Simulation summary

With PBEsol, we obtain for zinc-blende ZnSe (F-43m) a mean electron effective mass of 0.09 m_e. In experiments on it, the electron mass is 0.14 m_e (zincblende).
With PBEsol on HSE06 bands + spin-orbit coupling, we obtain for zinc-blende boron phosphide (F-43m, No. 216) an electron mobility at 300 K (mean over directions) of 1391 cm²/(V s), an electron mobility at 300 K (along the stress) of 1391 cm²/(V s), an electron mobility at 300 K (across the stress, on average) of 1391 cm²/(V s), a hole mobility at 300 K (mean over directions) of 1018 cm²/(V s), a hole mobility at 300 K (along the stress) of 1018 cm²/(V s) and a hole mobility at 300 K (across the stress, on average) of 1018 cm²/(V s). In experiments on it, the electron mobility is 120 cm²/(V s) (zincblende, 300 K, drift mobility) and the hole mobility is 500 cm²/(V s) (zincblende, 300 K, heavy holes).
With DD-r2SCANH with spin-orbit coupling, we obtain for cubic dicalcium germanide an excess of the least direct gap over the band gap by DD-r2SCANH of 0.00 eV.
With r2SCAN+rVV10, we obtain for RbSb3Se5 (Pnma, No. 62) a density of 5.09 g/cm³, an energy above competing phases of 22 meV/atom and a cohesive energy of 3.03 eV/atom.
Calculations on KBa2Ge2Cl (Cmmm, No. 65) with PBEsol yield a net magnetic moment of 0.00 μB/atom.
With PBE, we obtain for MoNiP (P-62m, No. 189) a density of 8.31 g/cm³, an energy above competing phases of -44 meV/atom, a cohesive energy of 5.42 eV/atom and a states at Fermi level of 0.84 per eV per atom. Experiment gives it a density of 8.26 g/cm³ (ordered Fe2P (C22) type, measured density).
Calculations on molybdenum (Mo) (at 15 GPa) with AM05 yield a volume of 14.5 Å³/atom. In experiments on Mo (Im-3m) at ambient pressure, the volume is 15.59 Å³/atom (diffraction).
With a learned potential, quasi-harmonic to first order, on a structure that the potential relaxed and DFT didn't, we obtain for Ba4Sn3 (I-43d, No. 220) a mean linear thermal expansion at 300 K by a learned potential of 16.0 10⁻⁶/K, a mean linear thermal expansion from 300 to 1000 K by a learned potential of 16.2 10⁻⁶/K, a mean Grüneisen parameter at 300 K by a learned potential of 1.22, a thermal pressure coefficient at 300 K by a learned potential of 1.23 MPa/K, a thermal expansion along a at 300 K by a learned potential of 16.0 10⁻⁶/K and a thermal expansion along b at 300 K by a learned potential of 16.0 10⁻⁶/K.
Calculations on Li2WO3(TeO3) (R3, No. 146) with r2SCAN yield an electronic permittivity by r2SCAN of 4.10.
With HSE06@PBE, we obtain for GaAlN2 (R3m, No. 160) a theoretical band gap of 4.03 eV.
With r2SCAN, we obtain for RuAgPt2 (P3m1, No. 156) a lowest optical phonon at the zone centre (negative if imaginary) of 38.03 cm⁻¹.
With PBEsol, we obtain for K3LiBr4 (Pm-3m) a formation energy of -1.74 eV/atom.
With r2SCAN, we obtain for K2Cd2SnSb (P4mm, No. 99) a net magnetic moment of 0.00 μB/atom.
With HSE06, we obtain for wurtzite beryllia (P63mc, No. 186) a formation energy of -2.87 eV/atom. Measurements on it find a formation enthalpy of -609.4 kJ/mol (298 K, Kubaschewski thermochemical tables).
With PBEsol, we obtain for LaPb3 (Pm-3m, No. 221) a lattice constant a of 4.880 Å, a density of 10.87 g/cm³, a mean distance to the nearest neighbour of 3.451 Å and a mean distance from Pb to its 12 nearest neighbours of 3.451 Å. In experiments on it, a = 4.903 Å (ordered Cu3Au type).
Calculations on Tl2SrP4O12 (I-4, No. 82) with HSE06 yield a theoretical band gap of 5.58 eV.
Calculations on LiMg2Ir (Fm-3m) with LDA yield a net magnetic moment of 0.00 μB/atom.
With vdW-DF-cx, we obtain for L12 TiPd3 (-1.6% uniaxial strain along [001]) a mean Fermi velocity of 2.553 10⁵ m/s, an energy relative to the unstrained cell of 2.224 meV/atom and a uniaxial stress, positive in tension of -2.946 GPa.
Calculations on ZnFe3O6 (P1) with r2SCAN+U yield a density of 5.42 g/cm³ and an energy above competing phases of 78 meV/atom.
With PBEsol+DMFT at 600 K with a fixed double counting, paramagnetic, we obtain for Re3MnRu (C2/m) (double counting: fixed, kelvin: 600) a paramagnet's gap by DMFT of 0.0 eV, a lasting local moment by DMFT of 2.4 μB and an instantaneous local moment by DMFT of 2.96 μB.
Calculations on an isolated sheet of carbon (C) (Fmmm, No. 69) (1 layer) with rVV10 yield a cleavage energy of 0.40 J/m2.
With MACE-MPA-0 (machine-learned potential), we obtain for Cd4HgSe5 (I-4, No. 82) a lowest optical phonon at the zone centre (negative if imaginary) of 33.97 cm⁻¹.
Calculations on Ga2AlN3 (I-4m2, No. 119) with PBEsol yield a formation energy of -0.91 eV/atom.
With PBE, we obtain for TiMo2 (I4/mmm, No. 139) a lowest optical phonon at the zone centre (negative if imaginary) of 217.2 cm⁻¹.